Calculated properties

When orthorhombic calcium hafnium oxide (Pnma, #62) is calculated with HSE06 hybrid DFT, the smallest HSE06 direct gap between the first and second conduction bands near the band edge (up to 5 eV) is 0.09 eV.

We ran r2SCAN meta-GGA on monoclinic GeK₂PbSnTe₄ (Cm, #8) and found that its V/N is 35.0 Å³/atom.

When monoclinic Br₈HgRbV₂ (C2/m, #12) is calculated with r²SCAN+U+rVV10, the Hg spin moment magnitude (with SOC) is 0.35 Bohr magnetons and the V spin moment magnitude (with SOC) is 1.71 Bohr magnetons.

When triclinic Bi₂Br₇Rb (P-1, #2) is calculated with r²SCAN+rVV10, the hole effective mass at 23° from [110] is 3.9 m0, the hole effective mass at 12° from [1−10] is 4.5 m0 and the m* of holes at 13° from the normal to (001) is 6.8 m0.

We ran r²SCAN+rVV10 on triclinic Am₂Cl₈Cs₃ (P-1, #2) and found that its DOS at the Fermi level (SOC included) is 0.69 per eV per atom.

We ran r2SCAN meta-GGA on monoclinic molybdenum diarsenide (C2/m, #12) and found that its V/N is 17.0 Å³/atom. In the lab, MoAs2 (C2) shows a volume of 16.77 Å³/atom (diffraction).

When N on O's site in SrZrO3 (Pnma) (site 8d at 0.21 0.54 0.71, in the growth that favours it most) is calculated with r²SCAN with HSE06 band edges (remark: further charges may be stable), the formation energy at the VBM for charge state +3 is -3.10 eV, the formation energy at the VBM for charge state +2 is -1.72 eV, the formation energy at the VBM for charge state 0 is 1.99 eV and the formation energy at the VBM for charge state -1 is 4.14 eV.

We ran evGW0 on Ba3Sn2O7 (I4/mmm) and found that its computed E_gap is 4.32 eV.

When hexagonal CoSc₆Sn₂ (P-62m, #189) is calculated with r2SCAN meta-GGA, the real permittivity ε′ at 633 nm is 2.5 and the absorptive part ε2 of the complex permittivity for 633 nm light is 16.

When monoclinic CdS₆V₂ (C2/m, #12) is calculated with optB88-vdW (remark: doubtful), the average DOS within approximately ±0.2 eV of the Fermi level is 0.416 states/eV per atom.

We ran r2SCAN meta-GGA on monoclinic Ni₆RuW₂ (C2/m, #12) and found that its computed band gap in the presence of spin-orbit coupling is 0.00 eV.

When the (111) surface plane of cubic BaGd₂O₄ (Fd-3m, #227) (terminated by half a layer of Gd, with Ba beneath) is calculated with r2SCAN meta-GGA, the empty surface state depth below EC is 2.48 eV and the direction-averaged surface stress (tensile positive) is 0.0 N/m.

We ran HSE06+D3 on monoclinic In₂Sb₄Te₉ (Cm, #8) and found that its computed Eg^dir is 0.737 eV and its hole effective mass (harmonic mean over directions) is 0.301 m0.

We ran HSE06+D3(BJ) on monoclinic Pt₂S₂Se₄Sn (C2, #5) and found that its lowest q = 0 optical phonon frequency ν_opt (minus sign if imaginary) is 71.77 cm-1.

When rhombohedral CrF₆Sr (R-3, #148) is calculated with r²SCAN+U, the average Bader volume of Sr is 17.8 Å^3, the average Bader volume of Cr is 6.3 Å^3 and the average Bader volume of F is 15.8 Å^3.

When cubic Cu₆MnO₈ (Fm-3m, #225) is calculated with r²SCAN+U, the incompressibility is 150 GPa.